* MgIr3B4 (space group Cmcm): r²SCAN volume 10.7 Å³/atom
* PtSnO4 (space group I41md): r²SCAN volume 11.5 Å³/atom
* Tilden's reagent (space group P21/c, #14): r2SCAN+rVV10 volume 18.3 Å³/atom
* MgGeTe2 (space group R-3m, #166): AM05 volume 26.8 Å³/atom
* Ag2MoCl6 (space group R-3, #148): r2SCAN+rVV10 volume 22.7 Å³/atom
* K4YNp3Se8 (space group R-3m, #166): r2SCAN+rVV10 volume 29.9 Å³/atom
* lanthanum rhodium oxide (space group Cmcm, #63): r²SCAN volume 12.3 Å³/atom; vs measured: LaRhO3 (Pnma): volume 12.43 Å³/atom (294 K, diffraction)
* Cu2ZnGeS2.5Se1.5 (space group I-42m, #121), random substitutional alloy: r²SCAN volume 19.7 Å³/atom
* Nb7Pb (space group I4/mmm, #139): AM05 volume 18.2 Å³/atom
* BiSbAs2 (space group R3m, #160), uniaxial [1-100] strain of -0.5%: HSE06+D3(BJ) volume 25.9 Å³/atom
* V2Rh3Pt4 (space group C2/m): r²SCAN volume 14.2 Å³/atom
* Sr2MgAs2 (space group Cmc21, #36): r2SCAN+rVV10 volume 28.5 Å³/atom